DFT results

triclinic barium osmium fluoride (BaOs₂F₁₂) (No. 2), 189Os nuclear gamma resonance (NGR) spectrum
functional: r2SCAN+rVV10
Os Mössbauer isomer shift with respect to the ¹⁸⁹Ir source: 0.22 mm/s

rhombohedral Ca-Au-Zn-Ga compound CaAu₂Zn₂Ga₂ (No. 166)
functional: r²SCAN
EFG tensor eigenvalue Vzz for Ca: -0.01 ×10²¹ V/m²
EFG tensor eigenvalue Vzz for Zn: -1.05 ×10²¹ V/m²
ηQ(Zn): 0.00
Zn quadrupolar coupling magnitude: 3.09 MHz
max. NQR freq. (Zn): 0.928 MHz
EFG tensor eigenvalue Vzz for Ga: 13.4 ×10²¹ V/m²

orthorhombic B₂NP (No. 26), (110)-oriented surface, 7.5 Å film
functional: HSE06
calculated lowest direct bandgap: 2.409 eV

tetragonal cesium lanthanum palladium arsenide (Cs₂LaPd₅As₂) (No. 139)
functional: r²SCAN
net spin moment: 0.00 μB/atom

rhombohedral potassium gadolinium sulfide (KGdS₂) (No. 166), (112̄0)-oriented surface, 4.0 Å film
functional: GGA-PBEsol
γ_surf: 0.59 J/m2

rhombohedral LiTlBa₂Mg₄Cr₂O₈(PO₄)₄ (No. 146)
functional: r²SCAN
mass per unit volume: 4.17 g/cc
ΔE vs. competing phases: 59 meV/atom
cohesive energy: 5.24 eV per atom

hexagonal chromium rhodium arsenide (CrRhAs) (No. 189)
functional: r²SCAN
maximum magnetic moment on an individual atom: 3.42 μ_B
saturation magnetisation μ_0M_s: 0.00 T
absolute spin polarisation at the Fermi level: 0.00 %
lowest energy among non-FM spin configurations, referenced to FM: -14 meV per magnetic atom
experimental value: ordered moment = 2.21 μB (for Cr, 3.5 K, neutron powder diffraction)

orthorhombic rubidium gold germanide (Rb₃AuGe₄) (No. 59), As_Ge center, site 4f at 0.55 0.25 0.56, in the growth that favours it most
functional: r2SCAN with HSE06 band edges
remark: further charges may be stable
defect formation energy at the valence band maximum (q = +1): -0.26 eV

W in place of Ti at the interface of C54-TiSi2(311) on Si(111), 1.3×10¹⁴ per cm²
functional: r²SCAN
remark: a nearly equal site gives another shift; the contact is strongly strained; an idealized interface; this method failed its lab check
energy change on moving the dopant from bulk C54-phase TiSi₂ to the interface: 0.15 eV

Tm6CoBi2 (P-62m)
functional: r2SCAN+rVV10
elastic tensor component C11: 108 GPa
elastic tensor component C12: 55.1 GPa
elastic tensor component C13: 43.3 GPa
elastic tensor component C33: 101 GPa
elastic tensor component C44: 50.8 GPa

γ-tellurium dioxide, +3% shear strain between [010] and [001]
functional: N12
static dielectric constant ε0: 15.1
experimental value: unstrained TeO2 (P41212): static permittivity = 23.4 (single crystal, 298 K)

monoclinic Sc₆SiP₂Se₃ (No. 12)
functional: r²SCAN
remark: metallic, and in good metals electrons carry most of the heat
B/G: 1.47
longitudinal speed of sound: 6.43 km/s
shear wave velocity: 3.84 km/s
vm: 4.25 km/s
Debye temperature: 467 K
minimum lattice thermal conductivity κ_min: 1.1 W m-1 K-1